Simulation summary

RbCdSbBr3Cl3 (P1) (uniaxial strain ∥ [100]: -1.6%) was studied in BLYP, where its V/N equals 39.4 A^3/atom.
TaCo5 (Cmmm) was studied in DFT-r2SCAN, where its V/N equals 11.7 A^3/atom.
When unstrained Ba2ZrO4 (I4/mmm) is measured, the volume is 17.16 Å³/atom (diffraction). K2NiF4-type Ba2ZrO4 (uniaxial strain ∥ [100]: +2%) was studied in vdW-DF, where its V/N equals 18.1 A^3/atom.
Within MACE-MPA-0 (machine-learned potential), Sn3Ge2Si (P3m1) (-0.75% biaxial strain in the (0001) plane) is found to have a V/N of 28.4 A^3/atom.
Measurements on Cs2HfF6 (P-3m1) find a volume of 19.65 Å³/atom (diffraction). Within revTPSS, Cs2HfF6 (P-3m1) is found to have a V/N of 20.6 A^3/atom.
In experiments on Na4FeO3 (Cc), the volume is 14.99 Å³/atom (diffraction). Within r²SCAN+U, Na4FeO3 (Cc) is found to have a V/N of 14.7 A^3/atom.
Within DFT-r2SCAN, AgSO4 (I-4) is found to have a V/N of 13.5 A^3/atom.
ordered Mg0.4Cd0.6S (R-3m) ((10-10) biaxial strain, ε = +2%) was studied in DFT-PBEsol, where its V/N equals 19.3 A^3/atom.
Fr2KLuI6 (Fm-3m) was studied in SCAN+rVV10, where its V/N equals 48.1 A^3/atom.
In the lab, FePt (P4/mmm) shows a volume of 13.70 Å³/atom (diffraction). Within HSE12s, L10 FePt is found to have a V/N of 14.8 A^3/atom.
ullmannite-type PdSbS (P213) was studied in DFT-r2SCAN, where its V/N equals 20.3 A^3/atom.
Experiment gives unstrained Zr3GeO8 (I-42m) a volume of 10.91 Å³/atom (diffraction). Within rigid-ion Morse (force field), Zr3GeO8 (I-42m) (uniaxial strain ∥ [001]: +1.6%) is found to have a V/N of 11.2 A^3/atom.
Within DFT-r2SCAN, Mg8Rh2Ga (C2/m) is found to have a V/N of 18.3 A^3/atom.
As measured, TeSbI (C2/m) has a volume of 34.63 Å³/atom (diffraction). Within rVV10, TeSbI (P21/m) is found to have a V/N of 37.9 A^3/atom.
Within DFT-r2SCAN, In4PAsSb2 (Pmm2) is found to have a V/N of 31.0 A^3/atom.
Within DFT-r2SCAN, ScCu4Ga (F-43m) is found to have a V/N of 13.6 A^3/atom.
Within EAM (force field), TiAu5 (Cmmm) is found to have a V/N of 17.3 A^3/atom.
Ca2Pd5Au4 (Fmmm) was studied in DFT-r2SCAN, where its V/N equals 20.0 A^3/atom.
Within MACE-MPA-0 (machine-learned potential), Zn2STe (I-42d) is found to have a V/N of 24.5 A^3/atom.
AgAlGeS4 (C2) was studied in DFT-r2SCAN, where its V/N equals 22.6 A^3/atom.
TiMoRu3Ir3 (P4mm) was studied in DFT-PBEsol, where its V/N equals 14.0 A^3/atom.
In2GaTe2S (P4mm) (1 GPa) was studied in rev-vdW-DF2, where its V/N equals 27.9 A^3/atom.
Within DFT-r2SCAN, BaRhIn (Pnma) is found to have a V/N of 25.8 A^3/atom.
In the lab, PtTe (P63/mmc) shows a volume of 19.93 Å³/atom (diffraction). Within HISS+SOC, PtTe (Cmcm) is found to have a V/N of 21.9 A^3/atom.
VMnCo4Ga2 (R3m) (R3m configuration, 25% heteroatomic pairs) was studied in PET-OMat-S (machine-learned potential), where its V/N equals 11.9 A^3/atom.
Ta5Nb4 (I4/mmm) (uniaxial strain ∥ [001]: +3%) was studied in DFT-PBEsol, where its V/N equals 17.7 A^3/atom.
VPt2Au (P4/mmm) was studied in DFT-r2SCAN, where its V/N equals 15.4 A^3/atom.
Within EAM (force field), Co4NiPt4Cu (Cm) (at 6 GPa) is found to have a V/N of 12.0 A^3/atom.
Within DFT-HSE06, Pb4SSe2Te (R3m) ((11-20) biaxial strain, ε = +3%) is found to have a V/N of 31.1 A^3/atom.
Within DFT-PBEsol, CaCo2SiSb (I4mm) ((001) biaxial strain, ε = +1.2%) is found to have a V/N of 16.9 A^3/atom.
In6P5Sb (C222) was studied in PET-MAD-S 1.6 (machine-learned potential), where its V/N equals 27.1 A^3/atom.
When Ba3Sb2O6 (P-1) is measured, the volume is 20.26 Å³/atom (diffraction). Within DFT-r2SCAN, Ba3Sb2O6 (P-1) is found to have a V/N of 20.4 A^3/atom.